MS-PBEl gives Mo6B2Ge (space group P312) a ΔEf of 0.26 eV per atom.
r2SCAN+rVV10 gives Tl2MnV2Se6 (space group C2/m) a Fermi-level density of states g(EF) in the presence of SOC of 0.35 per eV per atom.
QSGW gives titanium disulphide (space group R-3m) a calculated energy band gap of 0.67 eV. In the lab, TiS2 (P-3m1) shows a band gap of 0.3 eV (give or take 0.1, an indirect gap, at an unstated temperature, by angle-resolved photoemission, on a nearly stoichiometric sample).
r2SCAN with HSE06 band edges gives Si on Ga's site in K2LiGaF6 (space group Fm-3m) (in the growth that favours it most) (remark: further charges may be stable) a defect formation energy with EF halfway between the VBM and CBM of -1.13 eV.
PET-OMat-S (machine-learned potential) predicts that ordered Sr0.5Ca0.5Br (space group R-3m) (under uniaxial strain of -3% in the [1-100] direction) has a lowest ω_opt(Γ) (< 0 if imaginary) of 31.30 1/cm.
BEEF-vdW predicts that rutile tin(IV) oxide ([110] axis strained by +1.6%, remaining dimensions unchanged) has a lowest ω_opt(Γ) (< 0 if imaginary) of 118.0 1/cm.
r2SCAN+U gives Co2(AsO4)Cl (space group P2_1/m) (at 600 kelvin) a median mean free path (MFP) of heat-conducting phonons of 15 nm, a median group velocity vg of the heat carriers of 2.7 km/s and a median lifetime of heat-carrying phonons of 4.4 ps.
r2SCAN+SOC gives In substituting for Ga in MgPt5Ga (space group P4/mmm) (1 in 4) a substitutional energy of 0.89 eV.
r²SCAN gives Sr3SnSe4 (space group Pmm2) a NLO coefficient d_powder of 206 pm/V, a largest nonlinear optical coefficient d with fundamental and second harmonic polarised in the same direction of 365 pm/V and a Miller's delta of 0.745 pm/V.
r²SCAN gives SrPdP (space group P2_13) a Sr 4d PDOS at EF (states/eV/Sr atom) of 0.16, a Pd 4d PDOS at EF (states/eV/Pd atom) of 0.16 and a P 3p PDOS at EF (states/eV/P atom) of 0.21.
GGA-PBEsol predicts that Zr6CuIn (space group Pm-3) has a bulk resistivity at room temperature of 48.7 μΩ·cm.
r2SCAN+U predicts that Pb2Cu(PO4)2 (space group C2/m) has a ΔEf of -2.03 eV per atom.